According to r2SCAN+rVV10, In<sub>2</sub>GeS<sub>2</sub> (R-3m) has a cell volume per atom of 26 Å³/atom.

According to r2SCAN+rVV10, Li<sub>2</sub>Pb<sub>2</sub>Te<sub>3</sub> (Pnma) has a cell volume per atom of 30 Å³/atom.

According to DFT-LDA, CoCuAl<sub>3</sub> (P3m1) has a cell volume per atom of 13 Å³/atom.

When Li2S (Fm-3m) at ambient pressure is measured, the volume is 15.62 Å³/atom (diffraction). According to PET-OMAD-S (machine-learned potential), antifluorite Li<sub>2</sub>S (at 6 gigapascals) has a cell volume per atom of 13 Å³/atom.

At the r2SCAN meta-GGA level, Ca<sub>2</sub>TiO<sub>4</sub> (I4/mmm) shows a cell volume per atom of 12 Å³/atom.

According to r2SCAN meta-GGA, GeSi2O6 (P21/c) has a cell volume per atom of 13 Å³/atom.

In experiments on NaF (Fm-3m), the volume is 12.49 Å³/atom (341 K, diffraction). At the DFT (PBEsol) level, rock-salt NaF (Fm-3m) shows a cell volume per atom of 13 Å³/atom.

Measurements on ScAlCO (R-3m) find a volume of 11.55 Å³/atom (293 K, diffraction). According to DFT (PBE), ScAlCO (P6<sub>3</sub>mc) has a cell volume per atom of 12 Å³/atom.

At the r2SCAN+rVV10 level, LiTcSn<sub>4</sub> (I4/mcm) shows a cell volume per atom of 21 Å³/atom.

At the optB86b-vdW level, HfNbSi2 (P4/mmm) shows a cell volume per atom of 18 Å³/atom.

When Sn2Co (I4/mcm) is measured, the volume is 18.42 Å³/atom (diffraction). According to DFT (PBEsol), Sn<sub>2</sub>Co (I4/mcm) has a cell volume per atom of 18 Å³/atom.

According to r2SCAN meta-GGA, IrZn (R-3m) has a cell volume per atom of 14 Å³/atom.

According to r2SCAN+rVV10, BaZr<sub>2</sub>N<sub>3</sub>I (P4/nmm) has a cell volume per atom of 20 Å³/atom.

At the r2SCAN meta-GGA level, MgV<sub>8</sub>O<sub>9</sub> (C2/m) shows a cell volume per atom of 10 Å³/atom.

According to DFT (PBE), Ti<sub>3</sub>Mo<sub>3</sub>Si<sub>2</sub> (R32) has a cell volume per atom of 15 Å³/atom.

At the r2SCAN meta-GGA level, Te<sub>7</sub>O<sub>12</sub>F<sub>4</sub> (P1) shows a cell volume per atom of 16 Å³/atom.